First-principles data

With DFT-r2SCAN, we obtain for CuTiZnZr (space group Pma2) a volume of 16.3 Å³/atom.
Calculations on Ca2Ga3Zn (space group Cm) with PET-OMAD-S (machine-learned potential) yield a formation energy of -0.51 eV/atom.
With DFT-PBEsol, we obtain for a (110)-oriented film of NbO4Ti (t_film ≈ 7 Å, surface ∥ parent {100}_tet) a density of states within about 0.2 eV of the Fermi level of 0.316 states/eV per atom.
With r²SCAN+rVV10, we obtain for KNaTl2Br8 (space group I-4) a mean Bader charge (K) of 0.85 e, a mean Bader charge (Na) of 0.90 e, a mean Bader charge (Tl) of 1.12 e and a mean Bader charge (Br) of -0.50 e.
Calculations on Cs5FeO4 (space group P21/c) with r²SCAN+U+rVV10 yield a gap slope with pressure of 211 meV/GPa, a calculated gap slope with log volume of -5.80 eV, a calculated least direct gap slope with log volume of -6.14 eV, a log moment slope with log volume of 0.01 and a hydrostatic bulk modulus of 27.5 GPa.
With DFT-r2SCAN, we obtain for GaNi2PtSc4 (space group R-3m) a density of 6.877 g/cm³, a mean distance to the nearest neighbour of 2.763 Å, a lattice constant a of 4.567 Å, a lattice constant c of 22.54 Å and a mean distance from the Ni site to its 14 nearest neighbours of 2.992 Å.
Calculations on InO3Rh perovskite with DFT-r2SCAN yield a highest polar longitudinal frequency of 691 cm-1.
With DFT-r2SCAN, we obtain for Sc4HfZr (space group C2/c) an elastic constant (C46) of 0.0 GPa.
With DFT-r2SCAN, we obtain for the (110) surface of Zr2AuAg (space group P4/mmm) (6.5 Å film) a mean distance to the nearest neighbour of 2.898 Å, a distance between the film's outermost nuclei of 4.243 Å and a shortest distance between two atoms of 2.870 Å.
With DFT-r2SCAN, we obtain for AlCuMg2S4 (space group I-42m) a density of 2.71 g/cm³, an energy above competing phases of 30 meV/atom and a cohesive energy of 4.13 eV/atom.
With r²SCAN+rVV10 with HSE06 band edges, we obtain for the CuAlTe2(001)/NiBr2(0001) heterointerface a valence offset (film less substrate) of 1.22 eV and a conduction offset (film less substrate) of 0.0498 eV.
With r²SCAN with HSE06 band edges, we obtain for the interface between HfH2 and GaP(110) (remark: this method failed its lab check) an electron barrier of 1.08 eV and a hole barrier of 1.15 eV.
Calculations on Mg2O5W(001) surface (space group Cmcm) (Mg-terminated, with O beneath, from the bulk band edges) with DFT-r2SCAN yield a surface ionization energy of 7.29 eV.
Calculations on NiAs-type ScTe ((11-20)-plane biaxial strain: +1%) with OFR2 yield a volume of 25.2 Å³/atom.
With r²SCAN+rVV10, we obtain for AgCu2O4Sb (space group Immm) a density of 6.43 g/cm³, an energy above competing phases of 299 meV/atom, a cohesive energy of 3.91 eV/atom and a states at Fermi level of 0.24 per eV per atom.
Calculations on Y3Mo2N6 (space group I4/mmm) with DFT-r2SCAN yield a wavelength (dip in reflectance) of 630 nm and a reflectance (dip in reflectance) of 19 %.
Calculations on IrNb6W (space group Amm2) with DFT-r2SCAN yield a shear modulus of 78.0 GPa, a Young's modulus of 209 GPa, a Poisson ratio of 0.34, a density of 11.4 g/cm³, a hydrostatic bulk modulus of 219 GPa and a universal anisotropy index of 0.45.
With r²SCAN+rVV10, we obtain for GeS3Te4Y8 (space group R-3m) a mean interband ε2 from 800 to 2500 nm of 16.
Calculations on AlH6Mn (space group R-3) with PET-OMat-S (machine-learned potential) yield a lowest optical phonon at the zone centre (negative if imaginary) of 219.2 cm⁻¹.
With r²SCAN+rVV10, we obtain for AgS2IO8 (space group C2/m) an electron effective mass of 1.00 m_e.
Calculations on CdMgTe3Zn (space group R3m) with DFT (LDA) yield a volume of 31.5 Å³/atom.
Calculations on Mg31O32Zn (space group Pm-3m) with DFT-r2SCAN yield a static dielectric constant of 10.0.
Calculations on pyrochlore F6Hg2Ni2O with r²SCAN+U yield a rms displacement along one axis at 298 K (Hg) of 0.092 Å, a rms displacement along one axis at 298 K (Ni) of 0.075 Å, a rms displacement along one axis at 298 K (O) of 0.098 Å and a rms displacement along one axis at 298 K (F) of 0.104 Å.
Calculations on Se2Ti (space group P6_3mc) ((0001)-plane biaxial strain: -3%) with DFT (LDA) yield a calculated band gap of 0.00 eV. Measurements on unstrained Se2Ti (P-3m1) find a band gap of 0.07 eV.